Computed values

orthorhombic SrSn₂Se₃ [No. 71] was studied in DFT-r2SCAN, where its volume equals 28.8 Å³ per atom. Within DFT-r2SCAN, ZnTa2O6 [P42/mnm] is found to have an electron mass (in the ab plane) of 3.0 m_e and an electron mass (along c) of 1.1 m_e. Within DFT-r2SCAN, monoclinic YSbO₄ [No. 15] is found to have a nearest neighbours (Sb–O) of 1.91 Å and a nearest neighbours (Y–O) of 2.25 Å. Within HSE06+D3(BJ), orthorhombic HoSCl [No. 59] (uniaxial strain ε = +1.5% along [001]) (remark: doubtful: the run may have ended in a false, metastable or unconverged electronic or spin state) is found to have a calculated band gap of 3.54 eV. As measured, MgO2 (Pa-3) has a density of 3.3 g/cm³. As measured, MgO2 (Pa-3) has a = 4.839 Å (nanostructure, powder XRD matched to a JCPDF card). Within DFT-HSE06, cubic magnesium peroxide is found to have a lattice constant a of 4.834 Å, a density of 3.312 g/cm³, a mean distance to the nearest neighbour of 1.667 Å, a shortest distance from O to its first shell of neighbours of 1.460 Å and a longest distance from O to its first shell of neighbours of 1.460 Å. An In antisite on the Cu site (In_{Cu}) in tetragonal CuInGeSe₄ [No. 82] was studied in DD-RSH-CAM (remark: further charges may be stable), where its transition level above valence band (+2/0) equals 1.63 eV and its transition level below conduction band (+2/0) equals 0.56 eV. SrAu5 [R32] was studied in DFT-r2SCAN, where its mean Bader charge (Sr) equals 1.47 e and its mean Bader charge (Au) equals -0.29 e. orthorhombic La₂MgZnS₅ [No. 36] was studied in r2SCAN + spin-orbit coupling, where its undoped Seebeck coefficient with scattering by density of states (900 K) equals -638 μV/K. rhombohedral CsSr₂IO₆ [No. 146] was studied in DFT-HSE06, where its calculated least direct gap equals 4.31 eV, its calculated band gap with spin-orbit coupling equals 4.30 eV and its calculated least direct gap with spin-orbit coupling equals 4.32 eV. orthorhombic Ca₂SnBi₅ [No. 65] was studied in r2SCAN+rVV10, where its colour CIELAB (L*) equals 90, its colour CIELAB (a*) equals 2, its colour CIELAB (b*) equals 4 and its colour CIELAB (C*) equals 5. Within r2SCAN and r2SCAN+rVV10, Ga3AsTeSe2 [Cm] is found to have a highest polar longitudinal frequency of 297 cm-1. monoclinic Zr₂Co₂Ge [No. 15] was studied in DFT-r2SCAN, where its nearest neighbours (Co–Co) equals 2.22 Å, its nearest neighbours (Co–Ge) equals 2.42 Å and its nearest neighbours (Zr–Co) equals 2.69 Å. monoclinic CsNa₂TaSe₃S [No. 8] was studied in WC (remark: doubtful: it relaxed to a cell whose proportions differ from the given one's by over 8%), where its calculated smallest direct gap equals 2.183 eV. Within DFT-r2SCAN, Ca3ScAu4 [P4/mmm] is found to have a shear modulus of 24.7 GPa, a Young's modulus of 65.9 GPa, a Poisson ratio of 0.33, a density of 8.86 g/cm³, a hydrostatic bulk modulus of 66.2 GPa and a universal anisotropy index of 0.15. Within DFT-r2SCAN, tetragonal VRh₆Sb [No. 123] is found to have a mean Bader basin volume (V) of 9.0 Å³, a mean Bader basin volume (Rh) of 14.9 Å³ and a mean Bader basin volume (Sb) of 15.6 Å³. Within r2SCAN with HSE06 band edges, a vacant O site (Va_{O}) in tetragonal ThOSe (thorium oxyselenide) [No. 129] (Δμ at the growth limit of lowest defect ΔHf) (remark: further charges may be stable) is found to have a formation energy with Fermi level in mid gap of -0.53 eV.